Simulation summary

Formula	Space group	Case	Theory	Remark	Result	lab value
PaPt3	P63/mmc	-	r2SCAN	-	states at the Fermi level 0.43 per eV per atom	-
Be2HgZn2Se5	R3m	-0.75% axial strain in the [11-20] direction	HSE06	-	theoretical smallest direct gap 1.507 eV	-
Ni2SiO4 spinel	-	-	PBEsol	-	isotropic shear modulus 91.1 GPa; isotropic Young's modulus 240 GPa; isotropic Poisson's ratio 0.319; elastic constant C11 356 GPa; elastic constant C12 154 GPa; elastic constant C13 154 GPa	shear modulus = 106 GPa (spinel, single crystal, 298 K), C11 = 366 GPa (single crystal, 293 K, Brillouin spectroscopy), C12 = 155 GPa (single crystal, 293 K, Brillouin spectroscopy); Ni2SiO4 (olivine, Pnma): Poisson's ratio = 0.29 (single crystal, 298 K, Hill average of single-crystal constants, Brillouin scattering)
Ir7NiSn3Ge	Cm	-	HSE06	-	density of states within about 0.4 eV of the Fermi level 0.393 states/eV per atom	-
MnSc2ZrS6	R3	-	r2SCAN	-	hole mass (in the ab plane) 4.2 m_e; hole mass (along c) 2.0 m_e	-
Zr5Sn	Cmmm	-	r2SCAN	-	field gradient Vzz (Sn) 2.23 ×10²¹ V/m²; field gradient's asymmetry (Sn) 0.25	-
Ba3TiZr2O9	P-3m1	-	PBEsol	-	electron effective mass 0.60 electron masses	-
Ba2Mg(BO3)2	R-3m	-	r2SCAN	-	formation energy -3.02 eV per atom	-
K2ScF5	C2/m	-	r2SCAN	-	volume 15.7 Å³ per atom	-
SrPdCuZn	R3m	-	r2SCAN	-	permittivity at 633 nm (ε1) -6.3; permittivity at 633 nm (ε2) 4.9	-
ScZrMo4	F-43m	dilute Cu dopant	r2SCAN	it replaces Mo; with a chemical potential of 0.0 eV for the replaced atom	heat of solution from its element 0.47 eV	-
Lu(SeO3)F	P21/m	interstitial F	r2SCAN with HSE06 band edges	-	unpaired electrons (charge +1) 0.00; unpaired electrons (charge 0) 1; unpaired electrons (charge -1) 0.00	-